Computed values

Q: What does r2SCAN give for Eu3Ir4Ge4 [I-43m]?
A: The incompressibility is 132 GPa.

Task: estimate the r²SCAN with HSE06 band edges result for Ga on Cu's site in Cu2Ga2Se3S [C2] (remark: further charges may be stable).
Answer: (+2/0) thermodynamic transition level above the valence band edge 1.16 eV and (+2/0) thermodynamic transition level below the conduction band edge 0.38 eV

Task: estimate the r2SCAN result for Sc4RhCu2In [R-3m].
Answer: unscreened free-carrier plasma energy ħω_p 4.17 eV, lowest principal unscreened plasma frequency 3.70 eV, lowest plasmon energy 12.85 eV, plasmonic quality factor −ε_1/ε_2 at 633 nm 0.02, absorptance averaged over the solar spectrum in the opaque limit 44 % and fraction of daylight transmitted by a 10-nm-thick film 38 %

Task: estimate the r2SCAN result for YSc₂Ir₃ [P4/mmm].
Answer: Drude plasma frequency 5.13 eV, rms electron group velocity at E_F 8.08 ×10⁵ m/s, ρλ 16.3 ×10⁻¹⁶ Ω m², minimum unscreened plasma frequency 4.41 eV, max. plasma freq. 6.34 eV and resistivity–mean free path product along the best axis 9.82 ×10⁻¹⁶ Ω m²

Q: What does PBEsol give for CoPt₃ [I4/mmm]?
A: The formation enthalpy is -0.04 eV atom⁻¹.

Q: What does r2SCAN give for Mg₂RhZn [Pm]?
A: The rhodium 4d occupation number per atom is 8.9, the barycentre of the filled part of the Rh 4d band referenced to the Fermi energy is -2.27 eV, the zinc 3d occupation number per atom is 10 and the barycentre of the filled part of the Zn 3d band referenced to the Fermi energy is -7.48 eV.

Q: What does r²SCAN+rVV10 give for Cs₂SeBr₄Cl₂ [I4/mmm]?
A: The electron density-of-states effective mass is 1.2 m_0, the effective conduction band density of states (300 K) is 3.4e+19 cm⁻³, the ΔE to next CB is 1.04 eV, the hole effective mass m_h* is 1.3 m_0, the m_dh* is 2.8 m_0 and the valence-band effective DOS at 300 K is 1.2e+20 cm⁻³.

Q: What does r²SCAN+rVV10 give for the (331) surface plane of zincblende lithium bromide?
A: The surface energy γ is 0.40 J/m^2.

Task: estimate the r2SCAN result for Zr₆WRh₅ [Immm].
Answer: Fermi-level density of states g(E_F) in the presence of SOC 0.72 per eV per atom and spin-orbit-corrected cohesive energy E_coh 6.29 eV atom⁻¹

Task: estimate the r2SCAN result for CePdP [P6₃/mmc].
Answer: absorptance averaged over the solar spectrum in the opaque limit 55 %, fraction of daylight transmitted by a 10-nm-thick film 27 %, width of the hyperbolic frequency range 0.00 eV and absorptive part ε_2 of the interband dielectric function averaged from 800 to 2500 nm 6.7

Q: What does PBEsol give for PbSi5C6 [P31m]?
A: The min. optical phonon freq. at Γ (imag. as negative) is 156.3 cm^-1, the mean clamped-ion dielectric constant is 8.498, the mean κ_lat (T = 300 K) is 118.4 W/mK, the κ_L (⊥ c, 300 K) is 114.0 W/mK, the κ_ph ∥ c at 300 K is 127.3 W/mK and the orientation-averaged phonon thermal conductivity at 300 K for isotopically pure material is 123.9 W/mK.

Task: estimate the r²SCAN+rVV10 result for Sr₃BiAs [Pmmn] (temperature: 300 K).
Answer: lattice thermal conductivity along the a axis 0.71 W/mK, κ_lat (b axis) 0.66 W/mK and c-axis lattice thermal conductivity 0.50 W/mK

Task: estimate the r2SCAN result for SnSeTe [C2/m] (+1% (100) biaxial strain).
Answer: theoretical bandgap 0.00 eV

Q: What does r2SCAN give for Ti3Ni2IrGa3 [P-62m]?
A: The Fermi-level density of states g(E_F) in the presence of SOC is 0.42 per eV per atom.

Task: estimate the revPBE+D3 result for BaMn₂P₂ [I4/mmm].
Answer: lattice constant a 3.741 Å and c lattice constant 12.621 Å
In the lab, BaMn2P2 (I4/mmm) shows a = 4.037, c = 13.061 Å (diffraction).

Q: What does r2SCAN give for Nb₅Se₂ [I4/mmm]?
A: The transport spin polarization (negative if minority spins dominate) is 0.00 %, the lowest Drude plasma frequency in any crystal direction is 2.17 eV, the plasma frequency maximized over polarization directions is 4.72 eV, the ρλ is 15.3 10⁻¹⁶ Ω m², the (ρλ)_min (best transport axis) is 11.5 10⁻¹⁶ Ω m² and the resistivity × electron MFP, worst axis is 43.5 10⁻¹⁶ Ω m².

Task: estimate the r2SCAN result for Pt2SnSi [Pmmn].
Answer: Pt–Si nearest-neighbor distance 2.45 Å and Pt–Sn nearest-neighbor distance 2.77 Å

Q: What does HSE06 give for wurtzite boron arsenide [P6₃mc]?
A: The net magnetization is 0.00 μB per atom.

Q: What does SG4 give for Ti4VIn3 [I4/mmm] (+1% uniaxial strain along [100])?
A: The theoretical bandgap is 0.00 eV.

Q: What does r2SCAN give for Co₃Ga₂Ge [Cmmm]?
A: The magnitude of C_Q(Ge) is 11.9 MHz and the highest NQR transition frequency for Ge is 1.95 MHz.

Task: estimate the PBEsol result for Y₂Mn₃CoGe₄ [P-4m2].
Answer: atomic volume 16.0 Å³ per atom

Task: estimate the HSE06 result for SnGeSe2 [P21/m].
Answer: theoretical bandgap 0.19 eV

Task: estimate the HSE06+BSE result for C5FeS5 [C2/c].
Answer: energy of the lowest optically active exciton 2.006 eV

Q: What does r²SCAN shifted to the HSE06 gap give for Ca₂AuN [R-3m]?
A: The theoretical E_onset − E_g is 0.13 eV, the absorption threshold for vertical transitions at α = 10 μm⁻¹ is 1.85 eV, the direct absorption coefficient at 589 nm is 21 per μm and the ideal solar cell efficiency for a 0.5 μm thick absorber with direct absorption only is 28.9 %.